First-principles data

Compound & Symmetry & System & Method & Result & lab value \\
\hline
AgBa2O2Cl2 & I4/mmm & - & r2SCAN & mass density 5.37 g/cc; decomposition energy (negative if stable) -36 meV atom⁻¹; E_coh per atom 4.41 eV per atom; electronic DOS g(EF) 0.10 per eV per atom & - \\
LiBaLuS3 (lithium barium lutetium sulfide) & C2/m & - & r2SCAN & formation energy from the elements -2.20 eV per atom & - \\
LiAg3 & Pm-3m & - & PBEsol & mass density 8.606 g/cc; mean nearest-neighbour distance 2.825 Å; length of lattice vector a 3.995 Å; average distance from Li to its 12 nearest neighbors 2.825 Å; average distance from Ag to its 12 nearest neighbors 2.825 Å & - \\
post-spinel NaMn2O4 & - & - & r2SCAN+U & maximum atomic magnetic moment μ_max 3.31 Bohr magnetons; energy of the lowest non-ferromagnetic order relative to the ferromagnetic state 2 meV per magnetic atom & - \\
Nb6SiSb & Pm-3 & - & the learned potential PET-MAD, at its own relaxed structure and not DFT's & MLIP-relaxed volume 17.66 Å^3/atom; ML-potential energy of formation for structures optimised with the same potential -0.364 eV per atom; MLIP energy above competing phases (MLIP-relaxed structures) 63 meV atom⁻¹ & - \\
Ir2GaB2 (iridium gallium boride) & I4/mmm & - & PBE & formation energy from the elements -0.27 eV per atom & - \\
Na2O & Fm-3m & -2% uniaxial strain along [001] & PBEsol & E_strained − E_unstrained 1.839 meV atom⁻¹; uniaxial stress σ (positive in tension) -2.049 GPa & - \\
VW & P4/nmm & (100) surface & PBE & γ_surf 3.37 J/m^2 & - \\
PbNi3O6 (lead nickel oxide) & C2/m & - & r2SCAN+rVV10 & cell volume per atom 12.1 Å^3/atom & - \\
Rb2S (rubidium sulfide) & Pnma & - & RPBE & formation energy from the elements -0.93 eV per atom & Rb2S (Fm-3m): formation enthalpy = -83.2 kcal/mol, or -1.2 eV/atom (298 K) \\
Pb2TiSnO6 (lead titanium tin oxide) & Pmm2 & - & HSE06 & theoretical band gap 3.47 eV & - \\
WPo3O9 & R-3 & - & r2SCAN+rVV10 & theoretical smallest direct gap 3.34 eV & - \\
C8N4S8 & P-1 & - & r2SCAN+D4 & mass density 1.85 g/cc; decomposition energy (negative if stable) 444 meV atom⁻¹ & - \\
K3InAl4Te8 (potassium indium aluminum telluride) & Cc & - & r2SCAN & formation energy from the elements -0.84 eV per atom & - \\
Li2ZnSi (lithium zinc silicide) & P6_3/mmc & - & linear response in r2SCAN & electron-phonon mass enhancement parameter λ 0.19 & - \\
ZnTi3N2 (zinc titanium nitride) & P6_3/mmc & - & r2SCAN & formation energy from the elements -1.40 eV per atom & - \\
Sr2MgH6 (strontium magnesium hydride) & P-3m1 & - & r2SCAN+rVV10 & formation energy from the elements -0.57 eV per atom & - \\
NaCl (sodium chloride) & - & under an applied pressure of 6 GPa & LDA & VRH Poisson's ratio 0.318; polycrystalline longitudinal elastic wave velocity vl 5.801 km/s; transverse elastic wave velocity in the polycrystal 2.998 km/s; ΘD (elastic) 381.9 K & NaCl (Fm-3m) at ambient pressure: Debye temperature = 280 K (calorimetric, Debye fit near T = 0.3 theta); NaCl (NaCl structure, Fm-3m) at ambient pressure: longitudinal speed of sound = 4.528 km/s (polycrystal, derived from elastic constants and density, VRH average); NaCl (cubic, Fm-3m) at ambient pressure: Poisson's ratio = 0.25 (polycrystal, 293 K); NaCl (halite, Fm-3m) at ambient pressure: transverse speed of sound = 2.63 km/s (isotropic polycrystalline average) \\
Li9BN4 & C2/m & - & the RPA on formation and cohesion (on PBEsol's orbitals) & E_f (RPA) -0.60 eV per atom; E_coh (RPA) 3.31 eV per atom & - \\
BeNi & Pm-3m & - & PBEsol & polycrystalline longitudinal elastic wave velocity vl 7.124 km/s; transverse elastic wave velocity in the polycrystal 3.918 km/s; ΘD (elastic) 633.9 K & - \\
Y2AsTe & R-3m & - & r2SCAN & r2SCAN electron-phonon resistivity at 300 K in the lowest-resistivity direction 21.48 μΩ·cm; resistivity ratio of the least conductive to the most conductive direction at the r2SCAN level 1.85; phonon-limited resistivity at 77 K from the Ziman formula (r2SCAN) 4.23 μΩ·cm; temperature coefficient of the phonon-limited resistivity at 300 K in r2SCAN 0.356 % per K; electron transport lifetime τtr at 300 K (Drude model, r2SCAN) 12.0 fs; r2SCAN plasma frequency 4.00 eV & - \\
wurtzite CdTe & P63mc & - & HSE06 & theoretical band gap 1.60 eV & CdTe (P63mc): band gap = 1.47 eV (film, UV-Vis absorption) \\
CrN & P63/mmc & - & vdW-DF & theoretical band gap 0.00 eV & - \\
intermetallic TiAgAl2 & I-4m2 & - & EAM (force field) & lowest zone-center optical phonon frequency (negative if imaginary) 136.8 cm^-1 & - \\